Computed values

| crystal | symmetry | case | method | cell volume per atom [Å³/atom] | measured |
|---|---|---|---|---|---|
| Ca₂TeI₂ | P-3m1 | - | r2SCAN+rVV10 | 37.0 | - |
| SrInB₂O₆ | R-3 | - | DFT (r2SCAN) | 12.5 | - |
| Sr₆Mg₂N | Fm-3m | - | DFT (r2SCAN) | 37.6 | - |
| ZrIrCu | Cmcm | at 10 GPa | SevenNet-0 (machine-learned potential) | 15.7 | - |
| WTi | Cmm2 | - | PET-OMat-S (machine-learned potential) | 16.4 | - |
| BaSrIn₂Sb₂ | P-3m1 | - | PET-MAD-S 1.6 (machine-learned potential) | 34.8 | - |
| MgTaNi₂ | P4/mmm | - | DFT-LDA | 14.2 | - |
| LaPt₂SnSb | P4/nmm | - | DFT (r2SCAN) | 22.7 | - |
| LaRh₃Ge₂ | Imma | - | DFT (r2SCAN) | 17.4 | - |
| BaAu₂Al₂ | P4/nmm | at 0.5 GPa | PET-MAD-S 1.6 (machine-learned potential) | 22.5 | - |
| AlNbO₄ | P2₁2₁2 | - | DFT (PBEsol) | 10.1 | - |
| CdS | R3m | at 4.5 GPa | PET-MAD-S 1.6 (machine-learned potential) | 23.8 | CdS (F-43m) at ambient pressure: volume = 24.81 Å³/atom (diffraction) |
| KHfCl₃ | P6₃/mmc | - | TM | 24.9 | - |
| tetragonal TlInTe₂ | - | - | PET-OMAD-S (machine-learned potential) | 31.5 | volume = 32.28 Å³/atom (diffraction) |
| CaFeO₂Cl | C2/m | - | r2SCAN+U | 16.3 | volume = 16.21 Å³/atom (diffraction) |
| Pd₂InHf | Cmmm | - | DFT (r2SCAN) | 18.1 | - |